Cu$_{8}$Ir in I4/mmm | r²SCAN+rVV10 | DOS within ~0.2 eV of E$_{F}$ 0.431 states/eV per atom
CdMg$_{3}$N$_{2}$O in P4/mmm | DFT (PBEsol) | C$_{44}$ 43.16 GPa | Poisson's ratio (Hill) 0.282 | longitudinal wave speed c$_{L}$ in a polycrystal 6.576 km/s | aggregate shear-wave velocity V$_{S}$ 3.626 km/s | Debye temperature (elastic) 528.8 K
Sn$_{2}$La$_{4}$C in I4/mmm | r2SCAN meta-GGA | centre of gravity of the occupied Sn 5p states with respect to the Fermi energy -1.34 eV | occupation n_2p per C atom 3.1 | centre of gravity of the occupied C 2p states with respect to the Fermi energy -1.80 eV
SiO$_{2}$ (silica) in R32 | r2SCAN meta-GGA (remark: without LO-TO splitting) | highest phonon wavenumber at q = 0 (without LO–TO splitting) 1183 cm⁻¹; vs measured: SiO2 (P42/mnm): highest zone-centre phonon 966.2 cm⁻¹ (Raman)
HfSSe in P3m1 | r²SCAN+D3(BJ) | lowest optical-branch frequency at the BZ center (negative for an imaginary mode) 14.59 cm⁻¹
RuSnCrO$_{6}$ in P4$_{2}$nm, at 300 K | r²SCAN+U | κ$_{lat}$ 23 W/m-K | lattice thermal conductivity κ$_{l}$ in the absence of isotopic disorder 24 W/m-K | lattice thermal conductivity κ$_{L}$ for 100 nm grains 11 W/m-K | thermal diffusivity of the lattice 8.4 mm²/s | isochoric heat capacity Cv 2.79 MJ/(m³ K) | heat-capacity-weighted mean anharmonic linewidth relative to frequency (%) 0.88
Cr$_{3}$TlO$_{8}$ in C2/m | r²SCAN+U | largest site-resolved magnetic moment 2.30 μB | saturation magnetisation μ_0M_s 0.00 T | energy change from FM to the most stable non-FM ordering -6 meV per magnetic atom
NaP (sodium monophosphide) in P2$_{1}$2$_{1}$2$_{1}$ | r2SCAN meta-GGA | largest linear electro-optic coefficient 2.65 pm/V | largest EO figure of merit n³r 38.9 pm/V | maximum electro-optic figure of merit n³r/ε (ε along the field) 3.09 pm/V
Cu(AsF$_{6}$)$_{2}$ (copper(II) hexafluoroarsenate) in P$\bar{1}$ | r²SCAN+U+rVV10 | electric field gradient V$_{zz}$ at Cu 27.3 ×10²¹ V/m² | EFG asymmetry parameter η at the Cu site 0.63 | Cu quadrupolar coupling constant C$_{Q}$ (absolute value) 145 MHz | highest nuclear quadrupole resonance frequency of copper 77.2 MHz | electric field gradient V$_{zz}$ at As 4.09 ×10²¹ V/m² | EFG asymmetry parameter η at the As site 0.38
ZrHfS$_{4}$ in C2/c, 2D sheet, 2 layers | rVV10 | cleaving energy 0.4 J m⁻²
CuBeGaSe3 in Cm, element: H | the filling of voids (a learned potential's choice of filling) | hydrogen uptake in atoms per formula unit 2
SnZn$_{2}$AgSr in Imm2 | r2SCAN meta-GGA | elastic stiffness C11 106 GPa | elastic stiffness C13 44.1 GPa | elastic stiffness C22 100 GPa | elastic stiffness C23 43.9 GPa | elastic stiffness C33 87.6 GPa
ilmenite-type manganese metagermanate in R$\bar{3}$ | r²SCAN + SOC | MCA constant 0.083 MJ/m³ | magnetocrystalline energy 0.027 meV per magnetic atom; vs measured: MnGeO3 (orthopyroxene (enstatite type), Pbca): magnetic anisotropy constant 0.0043 MJ/m³ (K1 within the (100) plane, antiferromagnetic state)
LiPaBr4 in C2/m | r²SCAN+rVV10 shifted to the HSE06 gap | computed onset energy in excess of the band gap E$_{g}$ 0.00 eV | photon energy at which the direct absorption coefficient reaches 10 μm⁻¹ 1.87 eV | limiting efficiency of a 0.5-micrometre-thick solar cell based on the direct absorption spectrum 27.9 %
Sr4BiSbO in I4mm | r²SCAN+rVV10 | m*$_{DOS}$ (electrons) 0.31 m0 | effective density of states at the conduction band edge at 300 K 4.3e+18 cm⁻³ | E$_{CB2}$ − E$_{CB1}$ 0.30 eV | hole eff. mass 0.42 m0 | hole density-of-states effective mass 0.98 m0 | 300 K effective density of valence-band states N$_{V}$ 2.4e+19 cm⁻³
SnIn$_{2}$PtBa in I4mm | r2SCAN meta-GGA | electric field gradient V$_{zz}$ at Ba 6.48 ×10²¹ V/m² | EFG asymmetry parameter η at the Ba site 0.00 | Ba quadrupolar coupling constant C$_{Q}$ (absolute value) 37.0 MHz | highest nuclear quadrupole resonance frequency of barium 18.5 MHz | electric field gradient V$_{zz}$ at In 14.3 ×10²¹ V/m² | EFG asymmetry parameter η at the In site 0.40